Computed values

When RbClF2 (space group C2/m, monoclinic) (at the lattice parameters of CsClF2) is calculated with PBEsol (remark: without LO-TO splitting), the ω_max(Γ) is 445 cm^-1.
When MgSrSeTe (space group R3m, rhombohedral) is calculated with PBEsol (remark: without LO-TO splitting), the ω_max(Γ) is 235 cm^-1.
When gallium oxide (space group R3m, rhombohedral) is calculated with r2SCAN (remark: without LO-TO splitting), the ω_max(Γ) is 720 cm^-1. When Ga2O3 (beta, monoclinic, C2/m) is measured, the highest zone-centre phonon is 767.3 cm⁻¹ (293 K, polarized micro-Raman).
We ran CAM-B3LYP on AuRbF6 (space group R-3m, rhombohedral) (at the lattice parameters of CsAuF6) (remark: without LO-TO splitting) and found that its ω_max(Γ) is 642 cm^-1.
When CuMoO4 (space group Cmmm, orthorhombic) is calculated with HSE06 (remark: without LO-TO splitting), the ω_max(Γ) is 828 cm^-1.
When Ga6InP7 (space group R3m, rhombohedral) is calculated with PBEsol (remark: without LO-TO splitting), the ω_max(Γ) is 385 cm^-1.
We ran SevenNet-0 (machine-learned potential) on Ru2LaGeP (space group I4mm, tetragonal) ((001) in-plane biaxial strain of -1%) (remark: without LO-TO splitting) and found that its ω_max(Γ) is 362 cm^-1.
When ordered CuGaSe1.5S0.5 (space group C2, monoclinic) is calculated with r2SCAN (remark: without LO-TO splitting), the ω_max(Γ) is 327 cm^-1.
We ran SevenNet-l3i5 (machine-learned potential) on SrCaS2O8 (space group R-3) (remark: without LO-TO splitting) and found that its ω_max(Γ) is 1104 cm^-1.
When Rh5Co3 (space group P4/mmm, tetragonal) is calculated with MACE-MPA-0 (machine-learned potential) (remark: without LO-TO splitting), the ω_max(Γ) is 227 cm^-1.
When GeSH2 (space group Cm, monoclinic) is calculated with r2SCAN+rVV10 (remark: doubtful: it relaxed to a cell whose proportions differ from the given one's by over 8%; without LO-TO splitting), the ω_max(Γ) is 4366 cm^-1.
We ran HSE06 on ZnY3N (space group Pmmm) (remark: without LO-TO splitting) and found that its ω_max(Γ) is 421 cm^-1.
We ran PBEsol on CrV3Ta2 (space group R-3m, rhombohedral) (remark: without LO-TO splitting) and found that its ω_max(Γ) is 402 cm^-1.
When NiFeZr2Sb2 (space group I-42d, tetragonal) is calculated with r2SCAN (remark: without LO-TO splitting), the ω_max(Γ) is 266 cm^-1.
When W2CoB2 (space group Immm) is calculated with r2SCAN (remark: without LO-TO splitting), the ω_max(Γ) is 652 cm^-1.
When ordered Mg0.25Cd0.25Zn0.5S (space group Cm, monoclinic) ((001) in-plane biaxial strain of +1.6%) is calculated with r2SCAN (remark: without LO-TO splitting), the ω_max(Γ) is 344 cm^-1.
We ran r2SCAN on ordered InAs0.75Sb0.25 (space group R3m, rhombohedral) ((0001) in-plane biaxial strain of -0.5%) (remark: without LO-TO splitting) and found that its ω_max(Γ) is 220 cm^-1.
When KTlRb2H4 (space group Cmmm, orthorhombic) (at the lattice parameters of CsRb2KH4) is calculated with r2SCAN (remark: without LO-TO splitting), the ω_max(Γ) is 722 cm^-1.
When Zn2CuSr2P3 (space group P6_3/mmc, hexagonal) is calculated with r2SCAN (remark: without LO-TO splitting), the ω_max(Γ) is 308 cm^-1.
We ran MACE-MPA-0 (machine-learned potential) on BaFeSb2O6 (space group R3) (remark: without LO-TO splitting) and found that its ω_max(Γ) is 691 cm^-1.
When Pb2Sr3Ba3SbGe3 (space group C2, monoclinic) is calculated with PBEsol (remark: without LO-TO splitting), the ω_max(Γ) is 149 cm^-1.
We ran HSE06 on Zn2CdSe3 (space group P3m1, trigonal) (pressure: 1.5 GPa) (remark: without LO-TO splitting) and found that its ω_max(Γ) is 234 cm^-1.
We ran PBEsol on Zn2AgZr3 (space group P4/mmm, tetragonal) ((001) in-plane biaxial strain of +1.6%) (remark: without LO-TO splitting) and found that its ω_max(Γ) is 182 cm^-1.
We ran r2SCAN on Ga3NAs2 (space group I-4m2) (remark: without LO-TO splitting) and found that its ω_max(Γ) is 452 cm^-1.
When Ba5(AsO4)3Cl (space group P63/m) is calculated with r2SCAN (remark: without LO-TO splitting), the ω_max(Γ) is 851 cm^-1.
When PtAuIn2 (space group P-3m1) is calculated with HSE06 (remark: without LO-TO splitting), the ω_max(Γ) is 174 cm^-1.
When lead sesquioxide (space group Pnma, orthorhombic) is calculated with r2SCAN (remark: has imaginary modes; without LO-TO splitting), the ω_max(Γ) is 571 cm^-1.
We ran PBEsol on NbV4Fe5 (space group P4/mmm) (remark: without LO-TO splitting) and found that its ω_max(Γ) is 319 cm^-1.
We ran PBEsol on LaPtGe2Sn (space group I4mm) (remark: without LO-TO splitting) and found that its ω_max(Γ) is 230 cm^-1.
We ran PBEsol on Nb2PtPd3 (space group Pmm2) (remark: without LO-TO splitting) and found that its ω_max(Γ) is 211 cm^-1.
When RbH3FPO4 (space group Pna2_1, orthorhombic) is calculated with r2SCAN (remark: without LO-TO splitting), the ω_max(Γ) is 2853 cm^-1.
We ran r2SCAN+D3(BJ)-ATM on pyrochlore Sc2Si2O7 (space group Fd-3m) (remark: without LO-TO splitting) and found that its ω_max(Γ) is 886 cm^-1.